V₅Cr₄Al (space group P4/mmm) by r2SCAN -> energy above the ground-state hull 77 meV per atom, energy of cohesion 4.12 eV atom⁻¹, DOS(EF) 0.84 per eV per atom, unrenormalised electronic heat capacity coefficient 19.7 mJ/(mol K²), density 6.20 g/cm^3
La6SbS5 (space group C2/m) by r2SCAN+rVV10 -> energy above the ground-state hull 34 meV per atom, energy of cohesion 5.90 eV atom⁻¹, DOS(EF) 0.49 per eV per atom, unrenormalised electronic heat capacity coefficient 13.8 mJ/(mol K²), density 5.76 g/cm^3, formation energy with SOC -2.275 eV atom⁻¹
AgCu3Ni2Sn2 (space group R-3m), (11-20) surface, 4.3 Å film by PBEsol+DMFT -> electronic heat capacity coefficient 13.360 mJ/(mol K²)
CuRhSnS₄ (space group Imma) by r2SCAN -> phonon entropy at 50 K 14.7 J/(mol K), phonon entropy at 100 K 53.2 J/(mol K), phonon entropy at 200 K 130.2 J/(mol K), phonon entropy at 298 K 189.0 J/(mol K), phonon entropy at 600 K 303.8 J/(mol K), phonon entropy at 1000 K 391.3 J/(mol K)
CaO (space group P6₃/mmc) by PET-OMAD-S (machine-learned potential) -> lowest zone-centre optic mode frequency (negative when imaginary) 199.4 cm⁻¹, αV/3 (300 K) 9.353 ppm/°C, linear thermal expansion coefficient perpendicular to the c axis at 300 K 7.561 ppm/°C, CTE ∥ c at 300 K 12.94 ppm/°C, macroscopic Grüneisen parameter at 300 K 1.191, isobaric heat capacity at 300 K 42.18 J/(mol K); vs measured: CaO (Fm-3m): linear thermal expansion coefficient 13.8 10⁻⁶/K (273 to 1973 K), linear thermal expansion coefficient 13.12 10⁻⁶/K (298 to 1273 K), linear thermal expansion coefficient 13 10⁻⁶/K (ceramic, 293 to 1273 K), Grüneisen parameter 1.27, heat capacity 42.2 J/(mol K) (300 K)
YHfN₂ (space group R3̄m) by r2SCAN -> energy above the ground-state hull 0.0 meV per atom, energy of cohesion 6.99 eV atom⁻¹, DOS(EF) 0.21 per eV per atom, unrenormalised electronic heat capacity coefficient 2.00 mJ/(mol K²), density 9.52 g/cm^3, formation energy with SOC -1.976 eV atom⁻¹
Ra₄YMn₃O₁₂ (space group R3̄m) by r2SCAN+U -> energy above the ground-state hull 5 meV per atom, DOS(EF) 0.60 per eV per atom, unrenormalised electronic heat capacity coefficient 28.2 mJ/(mol K²), density 7.75 g/cm^3, formation energy with SOC -2.647 eV atom⁻¹
TaNiSi (space group F4̄3m) by PBEsol+DMFT -> electronic heat capacity coefficient 5.133 mJ/(mol K²)
TiAl₆ (space group C2/m) by PBEsol+DMFT -> electronic heat capacity coefficient 14.007 mJ/(mol K²)
HfGeO4 (space group I41/a) by r2SCAN -> phonon entropy at 50 K 4.8 J/(mol K), phonon entropy at 100 K 21.6 J/(mol K), phonon entropy at 200 K 62.4 J/(mol K), phonon entropy at 298 K 100.2 J/(mol K), phonon entropy at 600 K 186.0 J/(mol K), phonon entropy at 1000 K 258.0 J/(mol K)
Co₈₂Zr₇B₆P₅ metallic glass by r2SCAN (remark: a learned potential made the glass; some cells are partly ordered) -> lattice vibrational entropy at 300 K 3.45 k_B per atom, zero-point energy 39.9 meV per atom
CuCo₂Sn₂ (space group Pmma), +0.8% biaxial strain parallel to (100) by PBEsol+DMFT -> electronic heat capacity coefficient 14.415 mJ/(mol K²)